Computed values

wurtzite InN [P63mc] / PBEsol / minimum optical phonon frequency ω_min at the Γ point (imaginary modes negative) 83.72 cm⁻¹ / direction-averaged CLTE at 300 K 3.826 ×10⁻⁶ K⁻¹ / basal-plane linear expansion coefficient α⊥ at 300 K 3.916 ×10⁻⁶ K⁻¹ / c-axis coefficient of thermal expansion (CTE) at 300 K 3.648 ×10⁻⁶ K⁻¹ / heat-capacity-weighted average of the mode Grüneisen parameters at 300 K 0.737 / molar heat capacity at constant pressure and 300 K 39.32 J/(mol K) [observed: linear thermal expansion coefficient 3.8 10⁻⁶/K (wurtzite, 298 K), linear thermal expansion coefficient 3.8 10⁻⁶/K (in the basal plane, 295 K), linear thermal expansion coefficient 2.85 10⁻⁶/K (wurtzite, along c, 260 K), heat capacity 41.22 J/(mol K) (wurtzite)]